Calculated properties

crystal, space group, system, functional, result, measured
alpha-bismuth tetratitanate(2 0 1̄) slab, -, "top layer O (out of BiTiO₂), then BiTiO (out of BiTiO₂) and O", r²SCAN, surface formation energy 0.96 J/m^2, -
Zr₃Pd₂CuZn₃, P6̄2m, -, r²SCAN, mean Bader atomic volume of zirconium 14.4 Å3; mean Bader atomic volume of palladium 22.1 Å3; mean Bader atomic volume of copper 15.9 Å3; mean Bader atomic volume of zinc 16.1 Å3, -
CrNb₉O₇, P4/mmm, "double counting: following, bands: pbesol, kelvin: 600", PBEsol+DMFT at 600 K, "smaller of the magnetic-ion shares of the valence and conduction band edge states in DMFT, taken as 0 when no gap exists or a wide band sets it 0.00 %", -
Zn3WN4, Pmn21, -, r²SCAN, elastic stiffness constant C44 59.4 GPa; elastic stiffness constant C55 61.6 GPa; elastic stiffness constant C66 64.0 GPa, -
La₂IrPt₃Si₄, P4̄m2, -, r²SCAN, ε2^inter(0.5 eV) 39; ε2^inter(0.75 eV) 27; ε2^inter(1 eV) 24; ε2^inter(1.25 eV) 21; ε2^inter(1.5 eV) 17; ε2^inter(2 eV) 15, -
TaV₅Mo₄, P4/mmm, -, r²SCAN, compression modulus 226 GPa, -
GaNb3(PO4)6, R3, -, r²SCAN, rigidity modulus 43.0 GPa; E-modulus 107 GPa; Poisson's coefficient ν 0.24; theoretical density 3.21 g/cm³; bulk modulus of elasticity 65.2 GPa; universal anisotropy factor AU 1.5, -
CaSn2S3, P-3m1, -, HSE06, calculated VBM–CBM gap 0.89 eV, -
LaAu4, I4/mmm, -, PBEsol, compression modulus 116 GPa, -
Hf₃SiO₈, I4̄2m, O 1s core level, HSE06, VBM-referenced binding energy (BE) 526.92 eV, -
Ni₃Cu₂Al, P3̄m1, -, r²SCAN, E_form -0.23 eV/atom, -
wolframite-type magnesium molybdate, -, "molybdenum antisite on the magnesium site (Mo_{Mg}), under the most favorable growth conditions for the defect", r²SCAN with HSE06 band edges, "E_f(q = +3, EF = E_VBM) -7.33 eV; E_f(q = +2, EF = E_VBM) -5.00 eV; E_f(q = +1, EF = E_VBM) -2.15 eV; E_f(q = 0, EF = E_VBM) 1.72 eV", -
Ho₃ScO₆, R3̄, -, r²SCAN, single-particle level of the hole polaron measured from the VBM 1.41 eV; self-trapping energy for holes 0.442 eV, -
NbCo₂, P6₃/mmc, (0001)-plane biaxial strain: +0.8%, PBEsol+DMFT, largest paramagnetic-state d-shell local moment at long times 0.353 Bohr magnetons; largest instantaneous d-shell magnetic moment 1.756 Bohr magnetons; quasiparticle mass enhancement 1.434, -
Cu₂CdGeSeS₃, Cm, "neodymium-for-cadmium substitution (Nd_{Cd}), under the most favorable growth conditions for the defect", r²SCAN with HSE06 band edges, "E_f(q = +1, EF = E_VBM) 0.81 eV; E_f(q = 0, EF = E_VBM) 2.20 eV; E_f(q = -1, EF = E_VBM) 3.81 eV", -
Co₂O₃ (cobaltic oxide), Pbcn, -, r²SCAN+U, total magnetic moment per atom 0.00 μ_B/atom, -
Ba₂CuO₃, Immm, (001)-plane biaxial strain: +2.4%, PBEsol, density of electronic states g(E) within roughly 0.2 eV on either side of the Fermi level 0.117 states/eV per atom; energy relative to the unstrained structure 8.123 meV atom⁻¹; half-trace of the in-plane stress tensor (compression negative) 3.308 GPa, -
NiPtAu₂, R3m, -, r²SCAN, plasma frequency 5.75 eV; root-mean-square Fermi velocity 6.94 ×10⁵ m/s; ρλ 10.8 ×10⁻¹⁶ Ω m²; lowest free-carrier plasma energy 3.51 eV; largest principal plasma frequency 6.60 eV; best-axis ρλ 8.11 ×10⁻¹⁶ Ω m², -
beta-gallium oxyhydroxide, -, positive charge carriers (holes), r²SCAN with spin–orbit coupling, Seebeck coefficient at 600 K and a carrier concentration of 1e+18 cm⁻³ 815 uV/K; Seebeck coefficient at 600 K and a carrier concentration of 1e+19 cm⁻³ 617 uV/K; Seebeck coefficient at 600 K and a carrier concentration of 1e+20 cm⁻³ 419 uV/K; Seebeck coefficient at 600 K and a carrier concentration of 1e+21 cm⁻³ 227 uV/K, -
AgCoCl₃, -, free-standing 2D crystal, r²SCAN, unit cell dimension a 3.760 Å; unit cell dimension b 6.350 Å; thickness d from the bottommost to the topmost atom 7.970 Å, -
SmZnPO, R-3m, at 300 K, r²SCAN, κL along a in a single 100 nm grain 6.0 W/(m K); κL ∥ b (within one 100 nm grain) 6.0 W/(m K); phonon thermal conductivity in the c direction inside one 100 nm grain 2.6 W/(m K), -
TiZn₄, Imma, -, r²SCAN, Ti 3d partial density of states at the Fermi level per eV per Ti atom 1.80; Zn 3d partial density of states at the Fermi level per eV per Zn atom 0.016, -
SiBiTe3, R-3, -, r²SCAN+D3(BJ)-ATM, calculated VBM–CBM gap 1.08 eV, band gap = 0.25 eV (infrared absorption edge)
BeZn3S4, P-43m, -, HISS, calculated VBM–CBM gap 4.59 eV, -
Sr₂ThH₈, Immm, -, r²SCAN, "single-axis rms displacement u_rms (Sr, 298 K) 0.091 Å; single-axis rms displacement u_rms (Th, 298 K) 0.069 Å; single-axis rms displacement u_rms (H, 298 K) 0.157 Å", -
SnTaF₆, Fm3̄m, lattice fixed to that of FeTaF₆, PET-OMat-S (machine-learned potential), minimum optical phonon frequency ω_min at the Γ point (imaginary modes negative) -168.9 1/cm, -
Ga₂S₃ (gallium(III) sulfide), I4₁md, -, r²SCAN+rVV10, mean phonon frequency ⟨ω⟩ for Ga atoms 182 1/cm; mean phonon frequency ⟨ω⟩ for S atoms 261 1/cm, -
CoAuAgSn₂(112̄0) slab, P3m1, film 6.5 angstroms in thickness, r²SCAN, average distance from each atom to its closest neighbor 2.684 Å; distance between the top and bottom atomic planes of the slab 5.315 Å; separation of the closest pair of atoms 2.585 Å, -
Nd3Ni2Al5, P4/mbm, -, r²SCAN, compression modulus 80 GPa, -
Y₂Si₂O₇ (yttrium pyrosilicate), Fd3̄m, -, HSE06+BSE, ground-state direct-exciton binding energy 0.810 eV; RI at 589 nm (incl. excitons) 1.995, "Y2Si2O7 (phase not stated): refractive index = 1.731 (at 589 nm, least principal value)"
Ta5Nb2Ni6, R-3m, -, r²SCAN, bare intraband plasma frequency ħω_p 2.71 eV; minimum unscreened plasma energy over polarizations 2.59 eV; lowest plasmon frequency 20.75 eV; localised surface plasmon Q factor (−ε1/ε2) for 633 nm light 0.16; fraction of incident sunlight absorbed by an opaque specimen 36 %; visible light transmittance of a 10 nm film 20 %, -
TiVInC, P6̄m2, -, r²SCAN, reflectivity at 450 nm 49 %; reflectivity at 550 nm 51 %; reflectivity at 633 nm 48 %; reflectivity at 650 nm 49 %, -